At the r2SCAN+rVV10 with HSE06 band edges level, the interface between Pb(001) and LaPO4(010) (monazite type) shows an n-type Schottky barrier of 3.29 eV.
At the r2SCAN+U level, monoclinic MgTiO(BO3) (P2_1/c) shows an electron effective mass along the a axis of 1.9 m_0.
According to r2SCAN, hexagonal Gd3AlVS7 (P6_3) has a phonon free energy F_ph(50 K) of 39 meV/atom, a phonon free energy F_ph(100 K) of 36 meV/atom, a phonon free energy F_ph(200 K) of 21 meV/atom, a phonon free energy F_ph(298 K) of -5 meV/atom, a phonon free energy F_ph(600 K) of -125 meV/atom and a phonon free energy F_ph(1000 K) of -343 meV/atom.
At the HSE06 level, CoBi2O6 (P-31m) (+2.4% uniaxial strain along [0001]) shows a net magnetization of 0.3 μ_B/atom.
At the r2SCAN with HSE06 band edges level, a Li substitutional on Ca in orthorhombic CaGaO(BO3) (Ccc2) (under the most favorable growth conditions for the defect) shows a formation energy E_f of the defect with charge +1 for a Fermi level at the top of the valence band of 2.25 eV, a formation energy E_f of the defect with charge 0 for a Fermi level at the top of the valence band of 2.39 eV and a formation energy E_f of the defect with charge -1 for a Fermi level at the top of the valence band of 4.40 eV.
At the r2SCAN+rVV10 level, Tl5US5 (C2/m) shows a calculated minimum direct energy gap of 1.26 eV and a calculated E_gap with SO coupling of 1.01 eV.
At the r2SCAN+rVV10 level, orthorhombic NaHgAuSe2 (Pccm) shows a m_h* (∥ b) of 0.35 m_0, an effective mass of holes in the a direction of 1.0 m_0 and a hole effective mass along [001] of 20 m_0.
At the r2SCAN shifted to the HSE06 gap level, monoclinic LiHgPd2F8 (C2/m) shows an electronic part of the relative permittivity (ε_el) of 10.1, a refractive index n (λ = 589 nm) of 1.56, a zero-frequency electronic birefringence Δn(0) of 2.912, a birefringence at 589 nm of 0.781 and an energy at which direct absorption first reaches 1 per micrometre of 0.48 eV.
According to rVV10, a 2D sheet of rhombohedral Lu2PbCl2 (R-3m) (3L) has a cleavage energy of 0.3 J m⁻².
According to r2SCAN, Li8LuScTi4Te13 (P3m1) has a mean atomic volume of 25 Å³/atom.
According to r2SCAN, La2ZrSn2 (Immm) has a bulk modulus B of 64 GPa.
According to r2SCAN+U, a random alloy of Ni0.625Ge0.375O (Fm-3m) (remark: The cell didn't keep the structure that is given, since its atoms moved up to 1.1 Å from their sites and it was strained by 5%, so its values are those of a distorted form) has a ⟨Ni–O⟩ bond length of 2.21 Å and a ⟨Ge–O⟩ bond length of 2.53 Å.
At the HSE06 level, Ba3SnSeS3 (R3m) shows a calculated band gap E_g of 1.9 eV.
According to r2SCAN, monoclinic Ag2CdSiTeS3 (Cm) has an energy separation ΔE to the next valence band of 0.72 eV.
At the r2SCAN+U level, TlAgNpBr6 (P-31c) shows a calculated minimum direct energy gap of 1.19 eV and a calculated E_gap with SO coupling of 1.14 eV.
According to r2SCAN, La5Al2Ge2 (Cmce) has an electric field gradient V_zz at Al of -1.23 ×10²¹ V/m², an Al-site field-gradient asymmetry parameter of 0.80, a magnitude of the Al quadrupole coupling constant of 4.37 MHz, a frequency of the uppermost Al NQR line of 1.19 MHz, an electric field gradient V_zz at Ge of 3.88 ×10²¹ V/m² and a Ge-site field-gradient asymmetry parameter of 0.22.
At the r2SCAN+D3(BJ) level, bismuthinite (bismuth sulphide) (-1% strain applied along the [001] axis) shows a lattice parameter a of 11.39 Å, a lattice parameter b of 3.991 Å, a cell length c of 10.96 Å, a mass per unit volume of 6.856 g/cm3, a ⟨d_NN⟩ of 2.658 Å and a smallest first-neighbour distance of bismuth of 2.611 Å. As measured, Bi2S3 (Pnma) has a = 11.322 Å (powder X-ray diffraction, on the paper's own axes). As measured, unstrained Bi2S3 (bismuthinite, Pnma) has a density of 6.78 g/cm³ (natural mineral).
At the r2SCAN level, SrRhGa4Ge2 (P4/mmm) shows an electronic DOS at the Fermi energy of 0.23 per eV per atom.
According to PBEsol, a Cd substitutional on Cu in tetragonal Sr3Ni4Cu4 (I-42m) (sublattice concentration 1/12) has a substitutional energy of -0.3 eV.
At the PBEsol level, orthorhombic SnPbSb2O4ICl (Amm2) (superlattice period 1 + 1) (remark: doubtful: it relaxed to a cell whose proportions differ from the given one's by over 8%) shows a bulk modulus B of 39 GPa.
At the optPBE-vdW level, MgCd5ZnTe7 (R3m) shows a harmonic mean of the directional hole effective masses of 0.200 m_0.
At the HSE06 level, cubic potassium hexachlorotechnetate(IV) (Fm-3m) shows a calculated band gap E_g of 3.0 eV.
According to HSE06+D3, monoclinic C6H18BGaO (P2_1/c) (at 1 GPa) has a calculated minimum direct energy gap of 7.033 eV and a harmonic mean of the directional hole effective masses of 3.628 m_0.
According to r2SCAN, tetragonal Zr9S2 (I4_1/amd) has an avg. Im ε_inter for λ from 800 to 2500 nm of 48.